First-principles data

Task: estimate the r²SCAN result for monoclinic Cr1 Si2 Zr2 (C2/m).
Answer: magnetic moment 0.00 μ_B/atom

Task: estimate the r²SCAN+U+rVV10 result for monoclinic Cl6 Cu2 In1 (C2/c).
Answer: magnetic moment 0.11 μ_B/atom

Task: estimate the r²SCAN result for tetragonal In5 Mn1 Y1 (P4/mmm).
Answer: magnetic moment 0.00 μ_B/atom

Task: estimate the r²SCAN result for orthorhombic In1 Li1 Se2 (Pna21).
Answer: magnetic moment 0.00 μ_B/atom

Task: estimate the r²SCAN result for orthorhombic Al4 Au3 Pu2 Si2 (Cmmm).
Answer: magnetic moment 0.00 μ_B/atom

Q: What does r²SCAN+rVV10 give for rhombohedral Pu3 Rb3 Se8 Ta1 (R-3m)?
A: The magnetic moment is 1.07 μ_B/atom.

Task: estimate the r²SCAN result for orthorhombic In5 La6 Sr1 (Immm).
Answer: magnetic moment 0.08 μ_B/atom

Q: What does r²SCAN give for orthorhombic Al1 N5 Ti3 (Cmcm)?
A: The magnetic moment is 0.00 μ_B/atom.

In the lab, FePd3 (Pm-3m) shows a saturation moment per atom of 1.147 μB (experimental moment per unit cell).
Task: estimate the GGA-PBEsol result for L12 FePd3 (Pm-3m).
Answer: magnetic moment 1.08 μ_B/atom

Q: What does r²SCAN+rVV10 give for AgUCl6 (C2/m)?
A: The magnetic moment is 0.00 μ_B/atom.

Task: estimate the r²SCAN result for MgPaUO6 (P-31c).
Answer: magnetic moment 0.11 μ_B/atom

Task: estimate the r²SCAN result for monoclinic Cu1 Mn3 O16 P4 (Pm).
Answer: magnetic moment 0.00 μ_B/atom